Simulation summary

At the r2SCAN + spin-orbit coupling level, LaAlGe (I4_1md, No. 109) (remark: The undoped crystal's own electrons and holes change the coefficient by 10 μV/K or more up to 10²⁰ per cm³ at 300 K, up to 10²¹ at 600 K and up to 10²¹ at 900 K, and the second set's often at heavier doping and lower temperature too. Those values, of which some even have their sign reversed, hang on the overlap, and on giving electrons and holes the same relaxation time. r2SCAN can close a real gap. HSE06 gives these bands no gap) shows an intrinsic Seebeck coefficient at room temperature with DOS scattering of 18 uV/K, an intrinsic Seebeck coefficient at 600 K with DOS scattering of 13 uV/K and an intrinsic Seebeck coefficient at 900 K with DOS scattering of 9 uV/K.
According to r2SCAN meta-GGA, ScMgZr4 (P2_1/m, No. 11) has a Sc 3d PDOS at EF (states/eV/Sc atom) of 0.93 and a Zr 4d PDOS at EF (states/eV/Zr atom) of 1.35.
At the r2SCAN meta-GGA level, a dilute solid solution of phosphorus in Hf2AlSi2 (Immm, No. 71) (remark: it replaces Si; with a chemical potential of 0.0 eV for the replaced atom) shows an enthalpy of solution from the pure element of -0.13 eV.
At the r2SCAN meta-GGA level, Sc3CoPd (Fmmm, No. 69) shows a principal EFG component Vzz at the Co site of 7.86 ×10²¹ V/m², an EFG asymmetry parameter η at the Co site of 0.68, a Co NQCC (absolute value) of 79.8 MHz, a highest pure quadrupole resonance frequency of cobalt of 16.3 MHz, a principal EFG component Vzz at the Pd site of 9.42 ×10²¹ V/m² and an EFG asymmetry parameter η at the Pd site of 0.40.
According to r2SCAN+rVV10, the MoTe2 monolayer/Hf(0001) interface has an unrelaxed work of separation W_sep of 1.541 J/m^2, an interfacial spacing of 2.671 Å, a WF of the contact of 4.554 eV and a ΔE_vac on adding the sheet of -0.279 eV.
At the r2SCAN meta-GGA level, fcc RuH shows an incompressibility of 298 GPa.
At the r2SCAN+rVV10 level, Na4UPu3Se8 (R-3m, No. 166) shows a spontaneous magnetization of 0.50 T.
According to r2SCAN meta-GGA, Ni3FeS4 (P-43m, No. 215) has a largest site-resolved magnetic moment of 2.26 μ_B, a spontaneous magnetization of 0.01 T, a spin polarization ratio at the Fermi energy (absolute value) of 69 % and a min(E_non-FM) − EFM of 16 meV per magnetic atom.
At the r2SCAN+rVV10 level, Fd-3m ScNi2(111) on P4/nmm LaCuOSe(101) shows a shortest nearest-neighbour distance across the interface of 1.96 Å and an interfacial dipole energy of 0.53 eV.
According to r2SCAN+rVV10, the (01-12) surface of BiScS3 (R3c) has an E_surf of 0.53 J/m^2.
According to r2SCAN meta-GGA, FeNi3Cu4 (C2/m) has a principal EFG component Vzz at the Fe site of 3.91 ×10²¹ V/m² and an EFG asymmetry parameter η at the Fe site of 0.95.
At the HSE06 hybrid DFT level, Mg4IrNiIn2 (P-6m2, No. 187) shows a mean density of states in a window of roughly ±0.2 eV centred on EF of 0.449 states/eV per atom.
According to HSE06 hybrid DFT, RuIn2 (P4/mmm) has a mean density of states in a window of roughly ±0.4 eV centred on EF of 0.341 states/eV per atom, a Hill shear modulus of 63.29 GPa, a Hill Young's modulus EH of 161.3 GPa, a ν (Hill average) of 0.275, a longitudinal wave velocity of the polycrystalline aggregate of 4.822 km/s and a polycrystalline shear wave velocity of 2.688 km/s.
According to r2SCAN+rVV10, Al4SiC4 (P6_3mc, No. 186) has an incompressibility of 181 GPa. In experiments on it, the bulk modulus is 182 GPa (powder, 295 K, energy-dispersive synchrotron X-ray diffraction to 6 GPa).
At the r2SCAN meta-GGA level, CaRhAlSi2 (I-4m2, No. 119) shows a shortest Si–Si distance of 2.40 Å, a nearest-neighbour bond length d(Al–Si) of 2.47 Å, a nearest-neighbour bond length d(Rh–Si) of 2.47 Å and a nearest-neighbour bond length d(Ca–Si) of 3.07 Å.
At the HSE06 + spin-orbit coupling level, electrons as charge carriers in Sr5OS4 (I4, No. 79) shows a S (300 K, doping 1e+18 cm⁻³) of -511 uV/K, a S (300 K, doping 1e+19 cm⁻³) of -315 uV/K, a S (300 K, doping 1e+20 cm⁻³) of -137 uV/K and a S (300 K, doping 1e+21 cm⁻³) of -27 uV/K.